Calculated properties

formula	space group	system	experimental value	method	remark	highest optical phonon frequency at Γ [cm^-1]
Cd₃Zn₃SeTe₅	P3m1	-	-	HSE06 hybrid DFT	without LO-TO splitting	218
MgHg₂ZnTe₄	I-4	-	-	MACE-MPA-0 (machine-learned potential)	without LO-TO splitting	229
Cs₂Li₂SSe	P4mm	-	-	PET-MAD-S 1.6 (machine-learned potential)	without LO-TO splitting	353
GeNb₂O₆	R3m	-	-	r2SCAN meta-GGA	without LO-TO splitting	955
Au2Ni3Sn2	R-3m	-	-	DFT (PBEsol)	without LO-TO splitting	239
alpha-Nb₂C	Pnma	-	-	r2SCAN meta-GGA	without LO-TO splitting	656
La₃Zn₄Si₂	P-62m	-	-	HSE06 hybrid DFT	without LO-TO splitting	284
Mg₃Zn₅S₇Se	P3m1	-	-	PET-MAD-S 1.6 (machine-learned potential)	without LO-TO splitting	418
GaAl2P2Sb	I-4m2	-	-	PET-MAD-S 1.6 (machine-learned potential)	without LO-TO splitting	409
vaesite (NiS₂)	-	-	highest zone-centre phonon = 490 cm⁻¹ (Raman)	r2SCAN meta-GGA	without LO-TO splitting	496
CdIn₅	P4/mmm	-	-	HSE06 hybrid DFT	without LO-TO splitting	110
Ca₂La₄Pb₂ON	I4/mmm	with the lattice vectors of Ca₂La₄Sn₂ON	-	r2SCAN meta-GGA	without LO-TO splitting	339
In₇P₂As₃Sb₂	R3m	-	-	PET-OMat-S (machine-learned potential)	without LO-TO splitting	291
Ta4C3N	Pm-3m	-	-	r2SCAN meta-GGA	has imaginary modes; without LO-TO splitting	619
Bi₃TiNbO₉	I4mm	-	-	r2SCAN meta-GGA	has imaginary modes; without LO-TO splitting	816
Ta₃Nb₅Pt₂	Amm2	under +2.4% shear between [010] and [100]	-	r2SCAN meta-GGA	without LO-TO splitting	236
orthorhombic La₂Ti₂O₇	Cmc2₁	-	-	r2SCAN meta-GGA	without LO-TO splitting	816
CO₂	Pbcn	-	CO2 (alpha-CO2 (cubic), Pa-3): highest zone-centre phonon = 2344 cm⁻¹ (film, 65 K, infrared transmission spectroscopy)	rVV10	without LO-TO splitting	2305
CaPdF₅	Immm	-	-	SevenNet-0 (machine-learned potential)	doubtful: it relaxed to a cell whose proportions differ from the given one's by over 8%; without LO-TO splitting	493
TiMoGe₂Si₂	Amm2	-	-	CHGNet 0.3.0 (machine-learned potential)	without LO-TO splitting	264
KAgF₆	R-3m	P = 1.5 GPa	-	r2SCAN meta-GGA	without LO-TO splitting	635
CsRb₂NaF₄	Imm2	-	-	HSE06 hybrid DFT	without LO-TO splitting	305
BaMgAsF	P4/nmm	-	-	DFT (PBEsol)	without LO-TO splitting	315
chalcopyrite AgAlTe₂	-	ε_biax = -0.8% in the (110) plane	-	r2SCAN meta-GGA	without LO-TO splitting	316